Task: estimate the r2SCAN+rVV10 result for NbOBr3 (P-421m, tetragonal).
Answer: elastic shear modulus 11.1 GPa, E 27.6 GPa, Poisson's coefficient ν 0.24, volumetric mass density 4.45 g cm⁻³, bulk modulus 15.9 GPa and AU 2.7

Task: estimate the r2SCAN+rVV10 result for C2H8CaO6P2 (C2/c, monoclinic).
Answer: elastic shear modulus 12.7 GPa, E 31.7 GPa, Poisson's coefficient ν 0.25, volumetric mass density 2.01 g cm⁻³, bulk modulus 17.8 GPa and AU 1.8

Q: What does r2SCAN give for Fe2As (P4/nmm, tetragonal)?
A: The elastic shear modulus is 33.5 GPa, the E is 91.0 GPa, the Poisson's coefficient ν is 0.36, the volumetric mass density is 7.39 g cm⁻³, the bulk modulus is 105 GPa and the AU is 0.69.
In experiments on it, the bulk modulus is 168.6 GPa (high-pressure synchrotron X-ray diffraction).

Q: What does r2SCAN give for Ga4Rh5Zr (P4/mmm, tetragonal)?
A: The elastic shear modulus is 81.2 GPa, the E is 215 GPa, the Poisson's coefficient ν is 0.32, the volumetric mass density is 10.3 g cm⁻³, the bulk modulus is 204 GPa and the AU is 0.01.

Task: estimate the r2SCAN result for SnIn3Sr4 (Pmm2, orthorhombic).
Answer: elastic shear modulus 21.1 GPa, E 51.7 GPa, Poisson's coefficient ν 0.22, volumetric mass density 4.71 g cm⁻³, bulk modulus 30.6 GPa and AU 0.42

Q: What does r2SCAN+U give for Cr2GaYSr2O7 (Ima2, orthorhombic)?
A: The elastic shear modulus is 68.0 GPa, the E is 169 GPa, the Poisson's coefficient ν is 0.25, the volumetric mass density is 5.28 g cm⁻³, the bulk modulus is 108 GPa and the AU is 0.31.

Q: What does r2SCAN+rVV10 give for Ba2CdBi2 (Cmc21)?
A: The elastic shear modulus is 16.2 GPa, the E is 41.1 GPa, the Poisson's coefficient ν is 0.27, the volumetric mass density is 6.80 g cm⁻³, the bulk modulus is 28.4 GPa and the AU is 1.0.

Q: What does r2SCAN+U give for Mn3La2CaO9 (P-3c1, trigonal)?
A: The elastic shear modulus is 74.1 GPa, the E is 196 GPa, the Poisson's coefficient ν is 0.32, the volumetric mass density is 6.03 g cm⁻³, the bulk modulus is 181 GPa and the AU is 0.39.

Q: What does r2SCAN give for Ti3CSb (Cmcm, orthorhombic)?
A: The elastic shear modulus is 74 GPa and the E is 190 GPa.

Task: estimate the r2SCAN result for Fe2Mn3Si3 (P63/mcm, hexagonal).
Answer: elastic shear modulus 91 GPa and E 229 GPa

Task: estimate the r2SCAN result for pyrochlore Y2Ge2O7.
Answer: elastic shear modulus 124 GPa, E 312 GPa, Poisson's coefficient ν 0.26, volumetric mass density 5.93 g cm⁻³, bulk modulus 216 GPa and AU 0.01

Q: What does r2SCAN+rVV10 give for Cu6I5Br (Cm, monoclinic)?
A: The elastic shear modulus is 15 GPa and the E is 40 GPa.

Q: What does r2SCAN give for Pd5SnGe (P4/mmm)?
A: The elastic shear modulus is 61.5 GPa, the E is 164 GPa, the Poisson's coefficient ν is 0.33, the volumetric mass density is 10.7 g cm⁻³, the bulk modulus is 164 GPa and the AU is 0.32.

Q: What does r2SCAN+U give for VMnO3-II?
A: The elastic shear modulus is 97 GPa and the E is 250 GPa.

Q: What does r2SCAN give for Al6Mn6Sc (Imm2, orthorhombic)?
A: The elastic shear modulus is 79.2 GPa, the E is 184 GPa, the Poisson's coefficient ν is 0.16, the volumetric mass density is 4.54 g cm⁻³, the bulk modulus is 91.1 GPa and the AU is 0.14.

Q: What does r2SCAN give for ε-NbN (P63/mmc, hexagonal)?
A: The elastic shear modulus is 221 GPa and the E is 543 GPa.
When NbN (hexagonal epsilon, P63/mmc) is measured, the Young's modulus is 510 GPa (ceramic, 300 K, ultrasonic measurements). When NbN (phase not stated) is measured, the shear modulus is 156 GPa (isotropic average).